Calculated properties

Cr<sub>3</sub>C<sub>2</sub> (chrome carbide) (Cmcm) by r²SCAN+rVV10 => formation energy per atom 0.0 eV atom⁻¹; vs experiment: Cr3C2 (orthorhombic, Pnma): formation enthalpy = -21.01 kcal/mol
AgScZr<sub>2</sub> (Pmm2) by OFR2 => mean atomic volume 21 Å³ per atom
C<sub>14</sub>H<sub>28</sub>N<sub>4</sub>O<sub>18</sub>S<sub>2</sub>V<sub>2</sub> (P-1) by r²SCAN+rVV10 => average on-site plus induced spin moment μ<sub>s</sub> per V 1 Bohr magnetons
AgPS<sub>3</sub> (P4<sub>2</sub>/mnm) by r²SCAN+rVV10 => shear modulus of elasticity 3.4 GPa, Young's modulus 9.6 GPa, Poisson ratio (ν) 0.42, volumetric mass density 3.35 g/cc, bulk modulus 13.1 GPa, universal anisotropy index (5G_V/G<sub>R</sub> + K<sub>V</sub>/K<sub>R</sub> − 6) 14
BaSr<sub>6</sub>PbBe<sub>4</sub>Ti<sub>7</sub>O<sub>26</sub> (P1) by r2SCAN => formation energy per atom -3.2 eV atom⁻¹
SiC (silicon carbide) (Imm2), at 4 GPa by r2SCAN (remark: without LO-TO splitting) => maximum zone-center phonon frequency (no LO-TO splitting) 912 cm-1; vs experiment: SiC (3-layer polytype, F-43m) at ambient pressure: highest zone-centre phonon = 795 cm⁻¹ (Raman)
Nb2Pt (I4/mcm) by PET-OMat-S (machine-learned potential) => lowest Γ-point phonon frequency excluding acoustic modes (imaginary reported as negative) 83.21 cm-1
MgNi2Si (Pnma) by r2SCAN => main component V<sub>zz</sub> of the EFG tensor at Mg 0.58 ×10²¹ V/m², Mg quadrupolar asymmetry parameter η<sub>Q</sub> 0.83, Mg quadrupolar coupling magnitude 2.78 MHz, highest ν<sub>NQR</sub>(Mg) 0.757 MHz, main component V<sub>zz</sub> of the EFG tensor at Ni -2.00 ×10²¹ V/m², Ni quadrupolar asymmetry parameter η<sub>Q</sub> 0.28
1T-molybdenum disulfide by r²SCAN+rVV10 => main component V<sub>zz</sub> of the EFG tensor at Mo -10.3 ×10²¹ V/m², Mo quadrupolar asymmetry parameter η<sub>Q</sub> 0.00, Mo quadrupolar coupling magnitude 5.49 MHz, highest ν<sub>NQR</sub>(Mo) 1.65 MHz, main component V<sub>zz</sub> of the EFG tensor at S -4.15 ×10²¹ V/m², S quadrupolar asymmetry parameter η<sub>Q</sub> 0.00; vs experiment: MoS2 (P63/mmc): field gradient asymmetry = 0.01 (for Mo, by magic-angle-spinning NMR, on a powder), quadrupole coupling = 3.61 MHz (for Mo, for ⁹⁵Mo, by magic-angle-spinning NMR, on a powder)
Ba<sub>2</sub>CaUO<sub>6</sub> (C2/m), substitutional La impurity at the Ca site (La<sub>Ca</sub>) by r²SCAN with HSE06 band edges (remark: further charges may be stable) => no. of unpaired e⁻ (charge +1) 0.00, no. of unpaired e⁻ (charge 0) 1
AgAl<sub>2</sub>S<sub>3</sub>I (Cm), on the lattice of AgGa2S3I by DD-r²SCANH => computed band gap E<sub>g</sub> 3.7 eV
Y<sub>2</sub>CoIrZn (Imm2) by r2SCAN => magnitude of the spin contribution to the cobalt magnetic moment in the presence of SOC 1.24 Bohr magnetons
HfSb<sub>2</sub> (hafnium diantimonide) (P4/nmm) by PET-OMAD-S (machine-learned potential) => lowest Γ-point phonon frequency excluding acoustic modes (imaginary reported as negative) 68.48 cm-1
Bi<sub>3</sub>CuO<sub>6</sub> (P2/m) by HSE06 => computed band gap E<sub>g</sub> 1.5 eV
Ni<sub>3</sub>CoSe<sub>2</sub>S<sub>2</sub> (Cmm2) by r²SCAN+SOC => MCA constant 0.19 MJ/m³, magneto-crystalline anisotropy energy E<sub>MCA</sub> 0.17 meV per magnetic atom, spin magnetization 0.13 T
Na<sub>2</sub>MgCl<sub>4</sub> (Pbam), (010) facet, terminated by Cl over Na by r2SCAN => computed band gap at the surface 5.46 eV
TlHoSe2 (R-3m), at 300 K by r²SCAN+rVV10 => κ<sub>ph</sub> ∥ a 1.8 W m⁻¹ K⁻¹, κ<sub>lat</sub> (b axis) 1.8 W m⁻¹ K⁻¹, κ<sub>L</sub> along c 1.3 W m⁻¹ K⁻¹
TaWB (Cmcm) by r2SCAN => Im ε<sub>inter</sub> at ħω = 0.5 eV 48, Im ε<sub>inter</sub> at ħω = 0.75 eV 45, Im ε<sub>inter</sub> at ħω = 1 eV 37, Im ε<sub>inter</sub> at ħω = 1.25 eV 29, Im ε<sub>inter</sub> at ħω = 1.5 eV 25, Im ε<sub>inter</sub> at ħω = 2 eV 23
SrIn<sub>3</sub> (Pmmn) by r2SCAN => Im ε<sub>inter</sub> at ħω = 0.5 eV 51, Im ε<sub>inter</sub> at ħω = 0.75 eV 55, Im ε<sub>inter</sub> at ħω = 1 eV 33, Im ε<sub>inter</sub> at ħω = 1.25 eV 29, Im ε<sub>inter</sub> at ħω = 1.5 eV 26, Im ε<sub>inter</sub> at ħω = 2 eV 24
Sr2GaSbO6 (I4/m) by HSE06 => electronic contribution to the dielectric constant 3.79, optical refractive index 1.95, double refraction 0.008, normal-incidence reflectance below the band gap 0.103, electronic part of the polarisability (α<sub>el</sub>) 14.0 Å³ per formula unit
beta-magnesium silver antimonide by r²SCAN+SOC (remark: The undoped crystal's own electrons and holes change the coefficient by 10 μV/K or more up to 10²¹ per cm³ at 300 K, up to 10²¹ at 600 K and up to 10²¹ at 900 K, and the second set's often at heavier doping and lower temperature too. Those values hang on the overlap, and on giving electrons and holes the same relaxation time. r2SCAN can close a real gap. HSE06 gives these bands no gap) => intrinsic σ/τ along the a axis at room temperature 91 ×10¹⁸ per Ω m s, intrinsic σ/τ along the a axis at 600 K 93 ×10¹⁸ per Ω m s, intrinsic σ/τ along the a axis at 900 K 96 ×10¹⁸ per Ω m s, intrinsic σ/τ along c at room temperature 71 ×10¹⁸ per Ω m s, intrinsic σ/τ along c at 600 K 72 ×10¹⁸ per Ω m s, intrinsic σ/τ along c at 900 K 74 ×10¹⁸ per Ω m s
LiY<sub>2</sub>Ti<sub>2</sub>O<sub>5</sub>S<sub>2</sub> (Immm) by r2SCAN => average atomic basin volume of lithium from Bader analysis 3.4 Å3, average atomic basin volume of yttrium from Bader analysis 13.1 Å3, average atomic basin volume of titanium from Bader analysis 7.4 Å3, average atomic basin volume of oxygen from Bader analysis 14.5 Å3, average atomic basin volume of sulfur from Bader analysis 24.6 Å3
CuGaTeSe (I2<sub>1</sub>2<sub>1</sub>2<sub>1</sub>), negative charge carriers (e⁻) by r²SCAN+SOC (remark: The undoped crystal's own electrons and holes change the coefficient by 10 μV/K or more up to 10¹⁸ per cm³ at 900 K, and the second set's often at heavier doping and lower temperature too. Those values hang on the gap, and on giving electrons and holes the same relaxation time. r2SCAN usually makes a gap too narrow. HSE06 gives these bands a gap of 1.09 eV) => maximum PF/τ at room temperature 3.4 ×10¹⁰ W/(m K² s), maximum PF/τ at 600 K 13 ×10¹⁰ W/(m K² s), maximum PF/τ at 900 K 26 ×10¹⁰ W/(m K² s)
Li<sub>2</sub>UTi<sub>2</sub>S<sub>6</sub> (C2/m) by r2SCAN => magnitude of the spin contribution to the uranium magnetic moment in the presence of SOC 1.73 Bohr magnetons, magnitude of the spin contribution to the titanium magnetic moment in the presence of SOC 0.75 Bohr magnetons, total spin magnetic moment with spin-orbit coupling 3.89 μB per formula unit
Nb<sub>5</sub>VRu<sub>6</sub> (Immm) by r2SCAN => elastic stiffness constant C<sub>11</sub> 359 GPa, elastic stiffness constant C<sub>12</sub> 176 GPa, elastic stiffness constant C<sub>13</sub> 207 GPa, elastic stiffness constant C<sub>22</sub> 386 GPa, elastic stiffness constant C<sub>23</sub> 204 GPa, elastic stiffness constant C<sub>33</sub> 332 GPa
La<sub>4</sub>CuSe<sub>3</sub> (P2/c) by r²SCAN+rVV10 => magnetic polarization J 0.018 T, spin polarization ratio at the Fermi level -1 %
CaCo<sub>4</sub>N<sub>4</sub> (I4/m), (120) facet by r2SCAN => surface energy per unit area 0.7 J m-2
scheelite-type lanthanum arsenate by r2SCAN => computed E<sub>g</sub> (direct) 4.95 eV
Gd<sub>2</sub>MnSbO<sub>7</sub> (Imma) by r²SCAN+U => formation energy per atom -2.8 eV atom⁻¹
Sc<sub>4</sub>MoRu<sub>5</sub> (P4/mmm) by r2SCAN => mean imaginary part of the interband dielectric function from 800 to 2500 nm 31
Ge2MoO6 (C2/m) by r²SCAN+rVV10 => mean atomic volume 10 Å³ per atom
a-Ga<sub>0.6</sub>Sr<sub>0.4</sub>O<sub>1.3</sub>/4H-SiC by r2SCAN (remark: a learned potential made the glass) => ρ (insulator) 4.605 g/cc, insulator ε<sub>∞</sub> 3.148